Computed values

Formula & Symmetry & Case & Theory & Remark & Highest optical phonon frequency at Γ [cm⁻¹] & lab value \\
\hline
fluorite-type LuH$_{2}$ & Fm-3m, cubic & +2.25% biaxial strain in the (001) plane, other dimensions held & PET-MAD-S 1.6 (machine-learned potential) & without LO-TO splitting & 1200 & unstrained LuH2 (Fm-3m): highest zone-centre phonon 1200 cm⁻¹ (powder, Raman spectroscopy) \\
HfZr3N4 & I4/mmm & - & r2SCAN & without LO-TO splitting & 501 & - \\